First-principles data

compound & symmetry & system & theory & remark & result & experiment \\
\hline
ordered MoSe1.25S0.75 & Cm & 2D sheet, thickness of 2 layers & DFT (LDA) & doubtful & conduction band minimum below the vacuum level 4.31 eV & - \\
LaRhSi3 & I4mm & - & DFT-PBEsol & - & volumetric mass density 6.151 g/cm3; average nearest-neighbor distance ⟨dNN⟩ 2.519 Å; unit cell dimension a 4.239 Å; unit cell dimension c 9.795 Å; average distance from the Rh site to its 5 nearest neighbors 2.369 Å & a = 4.269, c = 9.836 Å (BaNiSn3-type tetragonal, 300 K, powder X-ray diffraction) \\
Fe2O5P & I41md & - & r2SCAN+U & - & volumetric mass density 4.11 g/cm3; energy above the convex hull of competing phases 3 meV per atom & Fe2O5P (α, Pnma): density 4.039 g/cm³ (single crystal) \\
HgBr & I4/mmm & - & r2SCAN+rVV10 & without LO-TO splitting & highest-frequency Γ mode without LO–TO splitting 209 cm-1 & highest zone-centre phonon 221 cm⁻¹ (tetragonal, Raman spectroscopy) \\
Ni2CaP2 & I4/mmm & - & PW91 & doubtful: it includes the strain energy of another functional's geometry & E_form -0.88 eV/atom & - \\
KOCN & Amm2 & - & hybrid DFT (HSE06) & - & theoretical E_gap 5.71 eV & - \\
MnLiB4 & Immm & - & DFT (r2SCAN) & - & volumetric mass density 3.66 g/cm3; atomisation energy per atom 5.13 eV/atom; DOS at the Fermi level 0.251 per eV per atom & - \\
MnTe & P4/nmm & - & r2SCAN+rVV10 & - & cell volume per atom 28.8 Å³ per atom & MnTe (P63/mmc): volume 25.70 Å³/atom (300 K, diffraction) \\
nickeline (NiAs) & - & - & PET-OMAD-S (machine-learned potential) & - & C44 53.20 GPa; VRH Poisson's ratio 0.364; aggregate compressional wave velocity VP 5.019 km s⁻¹; S-wave velocity of the polycrystalline material 2.321 km s⁻¹; θD^el 323.1 K & - \\
cubic AlPrO3 & - & - & DFT (r2SCAN) & - & volumetric mass density 6.74 g/cm3 & - \\
Mg3SbBr3 & Pm-3m & - & r2SCAN+rVV10 & - & electron Fröhlich coupling constant α 2.08; large-polaron binding energy Ep (electrons) 54.8 meV; Fröhlich coupling constant for holes 3.14; hole Fröhlich polaron binding energy E_pol 83.8 meV; ⟨ħω_LO⟩ 26 meV; static dielectric constant used in the polaron calculation 41.9 & - \\
ThPbI6 & P-31c & H in an interstitial position & r2SCAN+rVV10, against HSE06's band edges & - & depth of the donor charge transition level from the CBM 1.28 eV; Hi acceptor level above the VBM 1.66 eV; min(ET − EV, EC − ET) for the deepest defect level 1.28 eV & - \\
Al3Mo2 & P-3m1 & - & DFT (r2SCAN) & - & volumetric mass density 5.08 g/cm3; energy above the convex hull of competing phases 324 meV per atom; atomisation energy per atom 4.43 eV/atom; DOS at the Fermi level 0.34 per eV per atom & - \\
Pd3Gd & Pm-3m & - & DFT (r2SCAN) & - & E_form -0.85 eV/atom & formation enthalpy -319 kJ/mol (powder, direct synthesis calorimetry) \\
Ti2O3(C2O4) & P2/m & - & r2SCAN+rVV10 & - & volumetric mass density 2.57 g/cm3; energy above the convex hull of competing phases 106 meV per atom; atomisation energy per atom 6.41 eV/atom & - \\
Ca3TeBr4 & P-3m1 & temperature: 300, carriers: holes, doping: 19 & AMSET in r2SCAN with spin-orbit coupling & - & AMSET-calculated hole mobility μh at 300 K 15 cm2/V·s; AMSET thermopower at 300 K for 10¹⁹ cm⁻³ hole doping 271 uV/K & - \\
Al2TeS2 & I41md & - & hybrid DFT (HSE06) & - & theoretical minimum direct band gap 3.64 eV & - \\
CuAl & P-6m2 & - & DFT-PBEsol & - & electrical resistivity at 300 K 7.6 uOhm cm & CuAl (body-centered orthorhombic): resistivity 11.4 μΩ cm \\
Ta3KS6 & R-3 & - & r2SCAN+rVV10 & - & smallest eigenvalue of the plasma frequency tensor 0.92 eV; solar-weighted absorptance of a planar surface 57 %; −ε′/ε″ (633 nm) 0.43; reflectance at 633 nm 48 % & - \\
CeOsPN & P4/nmm & - & DFT (r2SCAN) & the magnetic order is undecided & maximum local moment m_max 0.68 μ_B; μ0M 0.00 T; absolute DOS spin polarization at EF 0.0 %; energy change from FM to the most stable non-FM ordering -1 meV per magnetic atom & - \\
AlSc2N3 & R3 & - & DFT (LDA) & - & hole effective mass mh* harmonically averaged over directions 0.459 m₀ & - \\
Sc2GaN3 & P-3m1 & - & MACE-MPA-0 (machine-learned potential) & - & cell volume per atom 10.9 Å³ per atom & - \\
MgLi2 & Fd-3m & - & PW91 & - & E_form -0.01 eV/atom & - \\
ordered Sc0.5In0.5N & I-42d & - & PET-OMAD-S (machine-learned potential) & without LO-TO splitting & highest-frequency Γ mode without LO–TO splitting 599 cm-1 & - \\
AlB2-type ZrB2 & P6/mmm & - & DFT-PBE & - & cell volume per atom 10.3 Å³ per atom & volume 10.18 Å³/atom (diffraction) \\
IrLa3I3 & I4132 & - & r2SCAN+rVV10 & - & E_form -1.43 eV/atom & - \\
Ta4Re2GeB & P4/mmm & - & DFT (r2SCAN) & - & total magnetic moment per atom 0.00 μB per atom & - \\
spinel CrLiGeO4 & Imma & - & DFT (r2SCAN) & - & total magnetic moment per atom 0.00 μB per atom & - \\
ZnBeS2 & I-42d & - & r2SCAN+rVV10 & - & E_form -1.09 eV/atom & - \\
rock salt NaBr & - & - & DFT (r2SCAN) & - & theoretical E_gap 4.94 eV & band gap 7.1 eV \\
BiLiO2 & Pccm & - & r2SCAN, averaged at 300 K & - & ⟨mh*⟩ 0.99 m₀ & - \\
ThYKTe4 & P21/m & - & r2SCAN+rVV10 & - & volumetric mass density 5.56 g/cm3; energy above the convex hull of competing phases 46 meV per atom; atomisation energy per atom 4.61 eV/atom & - \\